Crystal & Symmetry & System & Method & Remark & Calculated band gap [eV] & observed \\
\hline
Ba2IrAgC & P4/mmm & - & rSCAN & - & 0.00 & - \\
triclinic C13H12AgN3O3 & P-1, No. 2 & - & HSE06 & - & 3.21 & - \\
CaTeO3 & P21 & - & HSE06 & - & 4.72 & - \\
monoclinic AgPdZn3 & C2/c, No. 15 & on the lattice of Ni3PdAg & r2SCAN+rVV10 & - & 0.00 & - \\
rhombohedral Cr3CoNa3S8 & R-3m, No. 166 & - & HSE06 & - & 0.00 & - \\
cubic Rb3OI & Pm-3m, No. 221 & - & HSE06 & - & 1.73 & - \\
Ba5AuTa24O66 & C2 & - & r²SCAN & - & 0.97 & - \\
LaCuOTe & P4/nmm & - & MS2 & - & 1.20 & band gap 2.29 eV (powder, 293 K, diffuse reflectance) \\
Pd2Pt4Mg2B & - & (101) slab, about 9 Å thick ({111} on the underlying cubic axes), with Ag for the outermost Mg & HSE06 & - & 0.00 & - \\
C15H9ClO & P21 & - & HSE06 & - & 2.46 & - \\
Cu3AsSe4 & I-42m & - & HSE06 & - & 0.00 & band gap 0.88 eV (298 K) \\
rhombohedral In4Ba3O9 & R32, No. 155 & - & GW (G₀W₀@r2SCAN) & - & 3.41 & - \\
tetragonal CuNaC2 & P4/mmm, No. 123 & - & HSE06 & - & 1.98 & - \\
monoclinic Ti4Sm2BaO12 & Pm, No. 6 & - & r2SCAN0 & 4f levels left out & 4.90 & - \\
monoclinic Mn5NaBr12 & C2/m, No. 12 & - & HSE06 & - & 0.53 & - \\
tetragonal ordered Si0.125Ge0.875 & P-4m2, No. 115 & +3% uniaxial strain along [001] & HSE06 & - & 0.60 & - \\
rhombohedral CaBa2B6O12 & R-3, No. 148 & - & HSE06 & - & 6.83 & optical gap 6.97 eV (single crystal, UV transmission cutoff) \\
CsK2ZrCl8 & P2/m & - & HSE06 & - & 1.61 & - \\
Cu2ZrSeS2 & Cm & - & AM05 & - & 0.55 & - \\
hexagonal AlAu2Zr & P63/mmc, No. 194 & (10-10) slab, 7.6 Å film & PBEsol & - & 0.00 & - \\
tetragonal AlZnY2 & P4/mmm, No. 123 & (110) slab, 7.5 Å film & r²SCAN & - & 0.00 & - \\
CoSn4 & Ccce & - & PBEsol+DMFT & - & 0.00 & - \\
cubic UScBa2O6 & Fm-3m, No. 225 & - & HSE06 & - & 4.03 & - \\
rhombohedral Bi2CdFr4 & R-3m, No. 166 & - & HSE06 & - & 0.57 & - \\
orthorhombic strontium manganese trioxide (SrMnO3) & Pnma, No. 62 & - & HSE06 & - & 4.18 & SrMnO3 (4H hexagonal perovskite, P63/mmc): band gap 2.5 eV (film, UV-Vis transmission) \\
zinc-blende indium monoarsenide & - & on the r2SCAN+rVV10 structure & G₀W₀@r2SCAN & - & 0.34 & band gap 0.35 eV (bulk) \\
wolframite-type magnesium molybdate & P2/c, No. 13 & (010) slab, 17.1 Å film & HSE06 & - & 4.19 & bulk MgMoO4 (C2/m): band gap 4.97 eV (single crystal, optical absorption edge) \\
monoclinic VK3Cl6 & P21/c, No. 14 & - & HSE06 & - & 3.09 & - \\
In2GaTeSe2 & P3m1 & -0.8% uniaxial strain along [11-20] & rVV10 & doubtful: the gap is so narrow that the bands may be crossed or inverted & 0.11 & - \\
orthorhombic GaAuLa2Se5 & Cmc21, No. 36 & - & r2SCAN+rVV10 & - & 0.68 & - \\
tetragonal ordered Zn2AsI0.5Br0.5 & I-4, No. 82 & -0.8% biaxial strain in the (100) plane & PBEsol & - & 1.14 & - \\
tetragonal RhZnTi4 & P4/nmm, No. 129 & at 8 GPa & PBEsol & - & 0.00 & - \\